First-principles data

B3LYP predicts that hcp Ho in P6_3/mmc, #194 (remark: perhaps far from converged in the k-mesh) has an isotropic shear modulus of 27.4 GPa, an isotropic Young's modulus of 67.4 GPa, an isotropic Poisson's ratio of 0.231, an elastic constant C11 of 85.3 GPa, an elastic constant C12 of 27.1 GPa and an elastic constant C13 of 21.1 GPa. Experiment gives it a shear modulus of 26.7 GPa (low reliability), a Young's modulus of 65.2 GPa (single crystal, Hill average of measured single-crystal constants), a Poisson's ratio of 0.255 (hcp), a C11 of 76.5 GPa (295 K, measured values compiled by Hearmon), a C12 of 26.1 GPa (hcp, 300 K) and a C13 of 21.5 GPa (hcp, 300 K).
r²SCAN gives a neutral H_i center in Ga4GeSiO10 in P-1, #2 (supercell size: 32 atoms) a largest shift of a host atom of 0.216 Å.
r²SCAN+U and HSE06 predicts that CaLa3Co2O8 in Cm, #8 has an elastic constant (C11) of 240 GPa, an elastic constant (C12) of 107 GPa, an elastic constant (C13) of 112 GPa, an elastic constant (C22) of 234 GPa, an elastic constant (C23) of 91.3 GPa and an elastic constant (C33) of 182 GPa.
r²SCAN predicts that WGe2 in P6_222, #180 has a density of 12.09 g/cm³, a cohesive energy of 5.02 eV/atom and a states at Fermi level of 0.206 per eV per atom. As measured, WGe2 (MoSi2 type, I4/mmm) has a density of 12.1 g/cm³ (X-ray density, Ge-rich limit of homogeneity range, X-ray powder diffraction).
r²SCAN predicts that RuIrS4 in P2_1/c, #14 has a states at the Fermi level per eV per atom of its element (Ru 4d) of 0.37, a states at the Fermi level per eV per atom of its element (Ir 5d) of 0.38 and a states at the Fermi level per eV per atom of its element (S 3p) of 0.36.
r²SCAN predicts that ScTi3Pd12 in P4/mmm, #123 has a formation energy of -0.72 eV per atom.
r²SCAN+rVV10 with HSE06 band edges gives a TmMg (100) contact to K2S3 (010) (remark: this method failed a lab check: a barrier's change between two metals on one substrate; 4f levels left out) an electron barrier of 1.18 eV and a hole barrier of 1.19 eV.
r²SCAN+rVV10 gives Sr8ON4 in F-43m a mean Bader charge (Sr) of 1.29 e, a mean Bader charge (O) of -1.61 e and a mean Bader charge (N) of -2.00 e.
rev-vdW-DF2 predicts that GaMg2Ge in R3m has a volume of 21.5 Å³ per atom.
r²SCAN gives YRh2B2C in I4/mmm a vibrational free energy (50 K) of 66 meV/atom, a vibrational free energy (100 K) of 64 meV/atom, a vibrational free energy (200 K) of 53 meV/atom, a vibrational free energy (298 K) of 34 meV/atom, a vibrational free energy (600 K) of -61 meV/atom and a vibrational free energy (1000 K) of -242 meV/atom.
HSE06 predicts that the (Mn_Ga + Ca_Ga) complex in GaN has a binding energy (positive if they attract) (Ca_Ga(0) + Mn_Ga(+1) → Ca_Ga–Mn_Ga(+1)) of 1.21 eV, a binding energy (positive if they attract) (Ca_Ga(-1) + Mn_Ga(+1) → Ca_Ga–Mn_Ga(0)) of 0.85 eV, a binding energy (positive if they attract) (Ca_Ga(-1) + Mn_Ga(0) → Ca_Ga–Mn_Ga(-1)) of 0.37 eV and a binding energy (positive if they attract) (Ca_Ga(-1) + Mn_Ga(-1) → Ca_Ga–Mn_Ga(-2)) of -0.46 eV.
r²SCAN gives AlSnIrO6 in P-31c, #163 a mean Bader charge (Al) of 2.59 e, a mean Bader charge (Sn) of 2.60 e, a mean Bader charge (Ir) of 2.04 e and a mean Bader charge (O) of -1.21 e.